Calculated properties

Formula & Symmetry & System & Theory & Remark & Result & experiment \\
\hline
Ga2Cs2As2O7 & Imm2, #44 & - & the Bethe-Salpeter equation (on r²SCAN's bands) & - & total oscillator strength of the first bright exciton 1.60 per nm³; height of the lowest singlet exciton above the lowest triplet 915.4 meV; best-polarised oscillator strength of the first bright exciton 4.8 per nm³; binding energy of the lowest singlet exciton by the Bethe-Salpeter equation 1.045 eV; height of the first bright exciton above the lowest singlet 247 meV & - \\
Mn2NBr & P4/mmm & - & r²SCAN+rVV10 & - & volume 17.3 Å³/atom & - \\
hcp metallic silver & - & +3% uniaxial strain along [1-100], other dimensions held & EAM (force field) & without LO-TO splitting & highest zone-center phonon 162 cm-1 & - \\
ilmenite-type calcium metastannate & - & (0001) face, 20.3 Å film & AM05 & - & calculated band gap 3.12 eV & bulk CaSnO3 (R-3): band gap 4.4 eV (powder, optical absorption) \\
thallium metaniobate (TlNbO3) & R3m, #160 & - & HSE06 & - & calculated band gap 2.14 eV & - \\
SiGe & P-3m1 & +1.2% uniaxial strain along [0001] & rSCAN & - & calculated band gap 0.34 eV & Si0.5Ge0.5 (alloy, amorphous): optical gap 1.45 eV (film, hydrogenated a-Si,Ge:H, about 50 at.% Ge, glow discharge, Tauc plot) \\
Nb4CN3 & P4/mmm, #123 & - & PBEsol & - & lowest optical phonon at the zone centre (negative if imaginary) -61.33 cm⁻¹ & - \\
CuRu3 & P-6m2, #187 & - & r²SCAN & - & elastic Debye temperature 468.4 K & - \\
K2ZnTe2 & I4/mmm & - & PET-MAD, harmonic (on a structure that the potential relaxed and DFT didn't) & - & lowest optical phonon at Γ (negative if imaginary) by a learned potential 37 cm⁻¹; highest phonon at Γ without the LO shift by a learned potential 312 cm⁻¹; lowest phonon among the waves that double the cell (negative if imaginary) by a learned potential 15 cm⁻¹; most imaginary phonon (negative, or 0 if there is none) by a learned potential 0 cm⁻¹; top of the phonon spectrum by a learned potential 333 cm⁻¹; mean phonon frequency by a learned potential 95 cm⁻¹ & - \\
Lu2Ni11Si6 & R-3m & no spin & r²SCAN & - & density 8.35 g/cm³; cohesive energy 5.22 eV/atom; states at Fermi level 0.53 per eV per atom & - \\
LuMgV2O6 & P1 & - & r²SCAN+U fit to orders & - & spin-wave stiffness by the fit to orders 104 meV Å² & - \\
Ta3AsSe5 & Cm, #8 & - & optB86b-vdW & - & density 8.60 g/cm³; energy above competing phases 124 meV/atom; states at Fermi level 0.94 per eV per atom & - \\
dimagnesium nickel tetrahydride (Mg2NiH4) & I-42m, #121 & - & r²SCAN & - & magnetic moment 0.00 μB/atom & - \\
Cr2S15 & R3, #146 & - & PBE & - & formation energy -0.17 eV/atom & - \\
rock-salt CsCl & Fm-3m & - & GW (G0W0 from PBEsol) & - & calculated smallest direct gap 7.585 eV & CsCl (Pm-3m): band gap 8.3 eV \\
BaSrMo2O8 & I-4 & - & PET-OMAD-S (machine-learned potential) & - & transverse speed of sound in a polycrystal 2.382 km/s; elastic Debye temperature 318.7 K & - \\